Formula  Symmetry  Case  Functional  Remark  Result  experimental value
CaO5Te2  P21/c  O interstitial (O_i), in the growth that favours it most  r2SCAN with HSE06 band edges  -  E_f(q = +1, E_F = E_VBM) 1.15 eV; E_f(q = 0, E_F = E_VBM) 1.02 eV; E_f(q = -2, E_F = E_VBM) 6.21 eV  -
Br2Cl2U  C2/m  -  r2SCAN+rVV10 shifted to the HSE06 gap  -  static refractive index n(0) 1.90; optical permittivity ε_opt 3.59; refractive index at 589 nm 1.95; long-wavelength birefringence 0.151; optical anisotropy Δn (589 nm) 0.177; Abbe value 19  -
BiInOS2  P4/nmm  -  MACE-MPA-0+D3(BJ) (machine-learned potential)  -  E_f -0.9 eV per atom  -
C6CoCs2KN6  P21/c  -  r2SCAN  -  distance between the nearest carbon and nitrogen atoms 1.16 angstrom; distance between the nearest cobalt and carbon atoms 1.87 angstrom; distance between the nearest potassium and nitrogen atoms 2.80 angstrom; distance between the nearest cesium and nitrogen atoms 3.23 angstrom  -
BiMn2O6Sn  P1  -  HSE06  -  calculated lowest direct bandgap 2.68 eV; bandgap calculated with spin–orbit coupling (SOC) 2.59 eV  -
Cu3Se8  R-3  -  r2SCAN  -  magnetization M 0.0 μ_B/atom  -
Cl2O  I41/amd  -  rVV10  -  mean atomic volume 21 Å³/atom  -
ZnAl2GeN4  I-42m  (110) surface  r2SCAN  -  surface energy γ 2.3 J m-2  -
Cl2Cu2O5Te2  P-4  -  HSE06  -  max abs(m) in Cu atomic spheres 0.72 Bohr magnetons  ordered moment = 0.67 μB (single crystal, for Cu, 1.5 K, single-crystal neutron diffraction)
V5Zr  Cmmm  -  AM05  -  calculated E_gap 0.0 eV  -
NaLiNb2O4  P-3m1  -  r2SCAN  -  vib. free energy (50 K) 70 meV atom⁻¹; vib. free energy (100 K) 69 meV atom⁻¹; vib. free energy (200 K) 64 meV atom⁻¹; vib. free energy (298 K) 52 meV atom⁻¹; vib. free energy (600 K) -22 meV atom⁻¹; vib. free energy (1000 K) -175 meV atom⁻¹  -
KNiAl2(PO4)3·2H2O  C2/c  -  r2SCAN+U  without LO-TO splitting  maximum zone-center phonon frequency (no LO-TO splitting) 3556 cm-1  -